Computed values

compound	space group	case	method	remark	result	expt.
Ca4Mg3Cu	No. 123	-	DFT (r2SCAN)	-	bare intraband plasma frequency ħω_p 5.18 eV; smallest principal value of unscreened ħω_p 5.00 eV; lowest plasmon excitation energy 9.89 eV; plasmonic quality factor −ε1/ε2 at 633 nm 0.89; solar absorptivity of the opaque material 29 %; T_vis of a 10 nm film 46 %	-
SnMoO4	No. 109	for T = 600 K	DFT (r2SCAN)	-	heat-carrier mean free path (median) 34 nm; median velocity of the phonons responsible for heat conduction 3.7 km s⁻¹; median phonon scattering time for heat-carrying modes 8.3 ps	-
RbPt2S3	No. 164	-	r2SCAN+rVV10 shifted to the HSE06 gap	-	calculated E_onset − Eg 0.07 eV; threshold energy for direct absorption of 10 per micrometer 2.50 eV; absorption coefficient at 589 nm from direct transitions 0.00 per μm; theoretical maximum power conversion efficiency of a 0.5 μm thick solar cell from direct absorption 15.3 %	-
YCoSn (001)	No. 62	terminated by Y over Sn	DFT (r2SCAN)	-	outward relaxation of surface Y atoms relative to the slab center -0.37 Å	-
HgZn3Se4	P-43m	-	hybrid DFT (HSE06)	-	calculated band gap Eg 1.6 eV	-
Ti2Rh	No. 63	-	DFT (r2SCAN)	metallic, and in good metals electrons carry most of the heat	B/G 2.53; longitudinal elastic wave velocity (vl) 5.97 km s⁻¹; sound velocity vT (shear mode) 3.04 km s⁻¹; mean sound velocity vm 3.40 km s⁻¹; Debye temperature (ΘD) 409 K; minimum lattice thermal conductivity 1.1 W/(m·K)	Ti2Rh (phase not stated): Debye temperature 478 K (calorimetric)
BaNb2N4	No. 9	-	DFT (r2SCAN)	-	maximum longitudinal piezoelectric modulus e 1.02 C/m²; largest longitudinal piezoelectric voltage constant 318 mV m/N; maximum k_t² 12.8 %; maximum TSM electromechanical coupling k² 27.2 %; maximum effective transverse piezoelectric coefficient e31,f 1.45 C/m²; highest figure of merit for piezoelectric energy harvesting 12.8 GPa	-
TiCoNiGa	No. 216	-	DFT (r2SCAN)	-	incompressibility 179 GPa	-
HfNbSi2	No. 26	-	DFT (r2SCAN)	-	shear elastic modulus 102 GPa; modulus of elasticity 256 GPa; ν 0.26; crystal density 8.44 g/cc; incompressibility K 176 GPa; universal anisotropy index (5G_V/GR + KV/KR − 6) 0.34	-
Ba2GaBiP	P21/m	-	r2SCAN+rVV10	-	principal component of the electric field gradient at the gallium site -8.63 ×10²¹ V/m²; gallium electric field gradient (EFG) asymmetry parameter 0.15; absolute value of the nuclear quadrupole coupling constant of gallium 35.7 MHz; highest Ga NQR frequency 17.9 MHz; principal component of the electric field gradient at the bismuth site 46.9 ×10²¹ V/m²; bismuth electric field gradient (EFG) asymmetry parameter 0.99	-
Hf3Si2	P4/mbm	+1% biaxial strain in the (001) plane, other dimensions held	hybrid DFT (HSE06)	-	calculated band gap Eg 0.0 eV	-
SiGe(110)/CuCl(110) heterojunction	-	-	r2SCAN+rVV10	this method missed its lab check	band offset VBM(film) − VBM(substrate) 0.29 eV; band offset CBM(film) − CBM(substrate) 0.08 eV	-
BaMgBiF	No. 129	oxygen-for-fluorine substitution, at the defect's most favorable μ limit	r2SCAN+rVV10 with HSE06 band edges	-	midgap formation energy 1.63 eV	-
Sc2NbB6	No. 191	-	DFT (LDA)	-	electronic density of states near the Fermi level (within about 0.2 eV) 0.189 states/eV per atom	-
LiScO2	No. 141	lithium-on-scandium antisite	r2SCAN with HSE06 band edges	-	E_ZPL (electron capture, initial charge -1) 4.43 eV; E_rel (e⁻ capture at q = -1) 1.36 eV; average phonon energy for electron capture in charge state -1 62 meV; Huang–Rhys factor S (lower bound, electron capture, q = -1) 21.9; classical barrier height Eb for radiationless electron capture at defect charge -1 1.74 eV; emission peak energy for radiative electron capture in charge state -1 3.07 eV	-
Ca4Pt4Si3	No. 15	-	DFT (r2SCAN)	-	Ca 3d contribution to N(EF) in states per eV per Ca atom 0.19; Pt 5d contribution to N(EF) in states per eV per Pt atom 0.13; Si 3p contribution to N(EF) in states per eV per Si atom 0.27	-
P63/mmc Ti2AlN(0001) on Im-3m W(111)	-	-	r2SCAN+rVV10	-	interface separation energy 4.61 J/m^2; shortest distance across the interface 2.48 Å; contact potential difference Φ(film) − Φ(substrate) 0.623 eV	-
KInAs	No. 12	-	DFT (PBEsol)	-	harmonic mean of the directional hole effective masses 0.717 m_e	-
YHg3	No. 194	-	DFT (r2SCAN)	-	superconducting gap Δ 0.16 meV; relative spread of the superconducting gap 21 %; London length λL 48 nm; SC coherence length (ξ) 590 nm; phonon-enhanced Sommerfeld coefficient 6.8 mJ/(K² mol of formula units); electronic density of states N(EF) for both spin directions 0.45 per eV per atom	-
P63/mmc Cr2AlC(10-10) on I-42d ZnGeAs2(101)	-	-	r2SCAN+rVV10	this method failed a lab check: work of separation	interface separation energy 1.51 J/m^2	-
Ni2FeTaO6	No. 146	-	r2SCAN+U shifted to the HSE06 gap	-	threshold energy for direct absorption of 1 per micrometer 3.62 eV; calculated E_onset − Eg 0.00 eV; threshold energy for direct absorption of 10 per micrometer 3.77 eV; absorption coefficient at 589 nm from direct transitions 0.00 per μm; theoretical maximum power conversion efficiency of a 0.5 μm thick solar cell from direct absorption 0.8 %	-
CaIn5O8	No. 216	lead-for-indium substitution (4-fold site), 1 out of 20	hybrid DFT (HSE06)	doubtful	substitution energy 0.0 eV	-
ordered Mg0.5Zn0.5S	No. 115	magnesium self-interstitial, at the defect's most favorable μ limit	r2SCAN with HSE06 band edges	-	E_form at the VBM (q = +2) -2.28 eV; E_form at the VBM (q = 0) 3.90 eV	-
BaZnAs2O7	No. 14	electron transport	r2SCAN + SOC	-	S (900 K, doping 1e+18 cm⁻³) -535 μV K⁻¹; S (900 K, doping 1e+19 cm⁻³) -338 μV K⁻¹; S (900 K, doping 1e+20 cm⁻³) -156 μV K⁻¹	-
Sn4Se3S	Cm	-	r2SCANh	-	calculated Eg (direct) 1.666 eV	Sn4Se3S (alloy, Pnma): band gap 0.94 eV (300 K)
LuAlSi	No. 63	-	DFT (r2SCAN)	-	ħω_p 4.5 eV; RMS Fermi speed 0.74 ×10⁶ m/s; electronic density of states N(EF) for both spin directions 0.26 per eV per atom; λe-ph 0.27; λtr 0.27; phonon energy ħω where cumulative λtr(ω) reaches λtr/2 25 meV	-
CaAuLiGe2	No. 119	-	hybrid DFT (HSE06)	-	E_form -0.5 eV/atom	-
Ba3Fe2RhO9	No. 186	-	r2SCAN+U	-	incompressibility 124 GPa	-
2H-MoSe2	P63/mmc	-	r2SCAN + SOC	The undoped crystal's own electrons and holes change the coefficient by 10 μV/K or more up to 10¹⁸ per cm³ at 900 K, and the second set's often at heavier doping and lower temperature too. Those values hang on the gap, and on giving electrons and holes the same relaxation time. r2SCAN usually makes a gap too narrow. HSE06 gives these bands a gap of 1.46 eV	Seebeck coefficient S of the undoped material at 600 K -136 μV K⁻¹; Seebeck coefficient S of the undoped material at 900 K -58 μV K⁻¹	-
GeSn3Te3Se	Amm2	-	HISS	doubtful	harmonic mean of the directional hole effective masses 0.057 m_e	-
ZrAu	No. 123	-	DFT (r2SCAN)	-	4d orbital population per Zr atom (occupied states) 3.1; occupied Zr 4d band centre relative to EF -2.15 eV; 5d orbital population per Au atom (occupied states) 9.5; occupied Au 5d band centre relative to EF -5.15 eV	-
Ti2MoZn	No. 123	-	DFT (r2SCAN)	-	ħω_p 4.50 eV; square root of the mean-square Fermi velocity 3.59 ×10⁵ m/s; product of resistivity and mean free path 9.36 ×10⁻¹⁶ Ω m²; ωp,min 3.89 eV; largest intraband plasma frequency 4.77 eV; resistivity scaling figure of merit ρλ for the best axis 8.39 ×10⁻¹⁶ Ω m²	-